* layered LiCrO2 [R-3m]: r²SCAN largest atomic moment 2.37 μB, magnetisation 0.00 T, lead of parallel spins over the best other order -66 meV per magnetic atom; vs experiment: ordered moment 2.68 μB (for Cr, neutron diffraction)
* Ho3RhAu2Cd3 [P-62m, no. 189]: r²SCAN volume 21.6 Å³/atom